Computed values

Compound	Symmetry	Case	Method	Remark	Result	experimental value
hexagonal PrRh3B2	#191	-	r2SCAN	-	volume per atom 13.5 Å³/atom	volume = 13.37 Å³/atom (diffraction)
rhombohedral CsTlPb2Cl6	#146	-	LAK	doubtful: it includes the strain energy of another functional's geometry	E_form -1.69 eV per atom	-
orthorhombic Ga5Al3AsSb7	#25	Sn-on-Al substitution (Sn_{Al}) (site 2 of 3), substituted fraction x = 1/6	HSE06	-	calculated max. energy gap near E_F 0.746 eV; calculated E_LUMO − E_HOMO 0.000 eV	-
orthorhombic BiS (bismuth monosulfide)	#62	-	r2SCAN+rVV10	-	Pugh's ratio B/G 1.88; longitudinal speed of sound 2.61 km/s; transverse sound velocity 1.45 km/s; average sound velocity 1.62 km/s; Debye characteristic temperature 160 K; lower limit of lattice thermal conductivity 0.34 W/m·K	-
triclinic C26H16N6	#2	-	r2SCAN+rVV10	-	n(C 2p) per atom summed over filled states 2.7; occupied C 2p band center relative to the valence band maximum -4.42 eV; n(H 1s) per atom summed over filled states 0.7; occupied H 1s band center relative to the valence band maximum -5.08 eV; n(N 2p) per atom summed over filled states 3.5; occupied N 2p band center relative to the valence band maximum -3.13 eV	-
tetragonal Ca2MnPd3Sb4	#115	-	r2SCAN	-	elastic tensor component C11 91.8 GPa; elastic tensor component C12 67.6 GPa; elastic tensor component C13 70.8 GPa; elastic tensor component C33 117 GPa; elastic tensor component C44 15.3 GPa; elastic tensor component C66 25.2 GPa	-
hexagonal CoMoAs2	#194	-	HSE06	-	K_0 195 GPa	-
trigonal Na2GdF6	#150	-	r2SCAN	-	principal EFG component V_zz at the Gd site -2.39 ×10²¹ V/m²; asymmetry parameter of the electric field gradient at Gd 0.00; size of the Gd NMR quadrupolar coupling C_Q 73.3 MHz; frequency of the uppermost Gd NQR line 36.7 MHz	-
tetragonal TaGeAs	#107	-	HSE06	-	elastic-constant Debye temperature T_D 407.0 K	-
cubic TiNi2Cd3	#227	-	r2SCAN	-	E_form -0.21 eV per atom	-
tetragonal CrHfCN	#119	-	GAM	-	net magnetic moment μ 0.66 μB per atom	-
tetragonal Zr2RuHg	#123	-	HSE06	without LO-TO splitting	highest phonon wavenumber at q = 0 (without LO–TO splitting) 229 cm-1	-
orthorhombic SrY3Ru	#51	Mössbauer signal from 99Ru nuclei	r2SCAN	-	Ru Mössbauer isomer shift with respect to ruthenium metal 0.17 mm/s; quadrupole coupling eQV_zz at the Ru site -0.79 mm/s; principal EFG component V_zz at the Ru site -10.2 ×10²¹ V/m²; asymmetry parameter of the electric field gradient at Ru 0.21	-
scheelite-type yttrium arsenate	-	600 K	r2SCAN	-	third- to second-order force ratio F_3/F_2 in percent at classical thermal displacements 19; four-phonon percentage of the total scattering rate of heat-carrying phonons 6; percentage of lattice thermal conductivity from wave-like tunnelling 9	-
perovskite terbium chromite	-	300 K	r2SCAN+U	-	50% thermal conductivity accumulation frequency 65 cm-1; 90% thermal conductivity accumulation frequency 230 cm-1	-
monoclinic NbCl4 (niobium tetrachloride)	#12	n-type conduction	HSE06 + SOC	-	(PF/τ)_max (300 K) 7.4 ×10¹⁰ W/(m K² s); (PF/τ)_max (600 K) 13 ×10¹⁰ W/(m K² s); (PF/τ)_max (900 K) 13 ×10¹⁰ W/(m K² s)	-
tetragonal AgTi4	#139	-	PET-OMat-S (machine-learned potential)	-	volume per atom 17.3 Å³/atom	-
CaRhSi2	Cmcm	-	r2SCAN	-	Ca 3d PDOS at E_F (states/eV/Ca atom) 0.29; Rh 4d PDOS at E_F (states/eV/Rh atom) 0.39; Si 3p PDOS at E_F (states/eV/Si atom) 0.33	-
trigonal CsScVI6	#149	-	r2SCAN+U+rVV10	-	principal EFG component V_zz at the I site -20.6 ×10²¹ V/m²; asymmetry parameter of the electric field gradient at I 0.27; size of the I NMR quadrupolar coupling C_Q 343 MHz; frequency of the uppermost I NQR line 101 MHz	-
monoclinic Ag2Al	#15	-	SevenNet-l3i5 (machine-learned potential)	-	E_form -0.08 eV per atom	-
tetragonal Mg3BeSe4	#121	-	r2SCAN+rVV10	-	volume per atom 23.5 Å³/atom	-
tetragonal Ta4MoMn	#123	-	r2SCAN	-	450 nm reflectance 58 %; 550 nm reflectance 59 %; 633 nm reflectance 58 %; 650 nm reflectance 58 %	-
hexagonal AuLiIn2O4	#187	pressurized to 4 GPa	r2SCAN	-	lowest zone-center optical phonon frequency (negative if imaginary) -159.1 cm-1	-
fluorite-type manganese(II) fluoride	-	(111) slab	the study of adsorption in HSE06+D4 (starting from r2SCAN's structures)	-	CO adsorption energy (HSE06+D4) -0.36 eV	-